## Sc5Rh6Au [Immm]
r²SCAN results
remark: metallic, and in good metals electrons carry most of the heat
B/G: 2.80
longitudinal wave speed c_L: 5.13 km/s
shear sound velocity: 2.52 km/s
average acoustic velocity: 2.83 km/s
T_D: 333 K
minimum lattice contribution to the thermal conductivity: 0.88 W m⁻¹ K⁻¹

## RuIrNiAl3 [P3m1]
GGA-PBEsol results
lowest q = 0 optical phonon frequency ν_opt (minus sign if imaginary): 155.4 cm⁻¹
e-ph resistivity at room temperature (I ∥ ab): 9.038 μΩ-cm
e-ph resistivity at room temperature (I ∥ c): 8.539 μΩ-cm
λ: 0.210
electronic mean free path at room temperature: 25.72 nm

## GaAl3N4 [P-43m], Mg on Al's site
r2SCAN with HSE06 band edges results
remark: further charges may be stable
unpaired-spin count for q = 0: 1
unpaired-spin count for q = -1: 0.00

## TaNi5Zn2 [I4/mmm]
r²SCAN results
bulk modulus: 200 GPa

## cubic TaC(100)/tetragonal ScVO4(110) stack
r2SCAN+rVV10 results
remark: this method failed a lab check: work of separation
ideal work of separation (W_sep): 1.30 J m⁻²

## C10H12N2 [No. 9]
r2SCAN+D3(BJ) results
cell volume per atom: 8.5 Å^3/atom
experiment: volume = 8.86 Å³/atom (100 K, diffraction)

## CaKCsH4 [No. 107]
GGA-PBEsol results
lowest q = 0 optical phonon frequency ν_opt (minus sign if imaginary): 58.03 cm⁻¹
mean electronic dielectric constant ε_∞: 3.237
long-wavelength refractive index n_∞ averaged over polarisation directions: 1.799
birefringence n_∥ − n_⊥ relative to the optic axis: -0.018

## H6InGaN2F6 [Cm]
HSE06 results
remark: doubtful: it includes the strain energy of another functional's geometry
enthalpy of mixing ΔH_mix from the Aem2 end members H3GaNF3 and H3InNF3: -1.243 meV per atom

## Al5AgTe8 [No. 111]
r2SCAN+SOC results
remark: The undoped crystal's own electrons and holes change the coefficient by 10 μV/K or more up to 10¹⁸ per cm³ at 900 K, and the second set's often at heavier doping and lower temperature too. Those values hang on the gap, and on giving electrons and holes the same relaxation time. r2SCAN usually makes a gap too narrow. HSE06 gives these bands a gap of 1.63 eV
intrinsic Seebeck coefficient at 900 K with DOS scattering: -394 uV/K

## GaCuKF6 [No. 14]
r²SCAN results
ΔE to next VB (same spin): 0.00 eV

## YKI4 [No. 12]
r2SCAN+rVV10 results
principal component of the electric field gradient at the potassium site: -1.25 ×10²¹ V/m²
asymmetry parameter of the electric field gradient at K: 0.49
modulus of the potassium nuclear quadrupole coupling e²Qq/h: 1.82 MHz
highest zero-field quadrupole resonance frequency of the K nuclei: 0.948 MHz
principal component of the electric field gradient at the yttrium site: -5.74 ×10²¹ V/m²
asymmetry parameter of the electric field gradient at Y: 0.31

## ordered Ga1.5Al0.5O3 [No. 146]
r²SCAN results
bulk modulus: 240 GPa